Calculated properties

Q: What does MEAM (force field) give for PdNi2 [P-3m1]?
A: The volume is 12 Å³/atom.

Q: What does r2SCAN+rVV10 give for monoclinic MgBaRb₂Cl₆ [P2₁/c]?
A: The volume is 30 Å³/atom.

Experiment gives CoCaP2O7 (P-1) a volume of 11.65 Å³/atom (diffraction).
Q: What does r2SCAN+U give for triclinic CoCaP₂O₇ [P1̄]?
A: The volume is 11 Å³/atom.

Q: What does PBEsol give for monoclinic ordered La₂Br₂.₅Cl₀.₅ [C2/m]?
A: The volume is 30 Å³/atom.

Task: estimate the r2SCAN result for trigonal NbAg₂O₃ [P3̄].
Answer: volume 14 Å³/atom

Q: What does r2SCAN give for Ba12Pd5In [Immm]?
A: The volume is 41 Å³/atom.

Task: estimate the r2SCAN+D3(BJ) result for W3TiS6Te2 [Imm2].
Answer: volume 20 Å³/atom

Task: estimate the MS-PBEl result for orthorhombic Zn₂Mg₂S₃Te [Amm2].
Answer: volume 24 Å³/atom

Task: estimate the r2SCAN result for monoclinic Sc₂ErK₃S₆ [C2/m].
Answer: volume 24 Å³/atom

Q: What does r2SCAN give for cubic InIr₂Sc [Fm3̄m]?
A: The volume is 17 Å³/atom.

Q: What does r2SCAN give for Cs2SeF2Cl4 [I4/mmm] (+2.25% uniaxial strain along [110])?
A: The volume is 29 Å³/atom.

Task: estimate the r2SCAN result for α-ThSi2-type americium disilicide.
Answer: volume 19 Å³/atom

Q: What does PBEsol give for triclinic GaB₄As₃PSb [P1] (-2% (100) biaxial strain)?
A: The volume is 15 Å³/atom.

In experiments on HgS (F-43m), the volume is 25.05 Å³/atom (diffraction).
Task: estimate the r2SCAN+rVV10 result for HgS [Pnma].
Answer: volume 24 Å³/atom

Task: estimate the r2SCAN result for Ba2Zn5O7 [Pmn21].
Answer: volume 14 Å³/atom

Q: What does r2SCAN+D3(BJ)-ATM give for orthorhombic FrHO [Cmc2₁]?
A: The volume is 20 Å³/atom.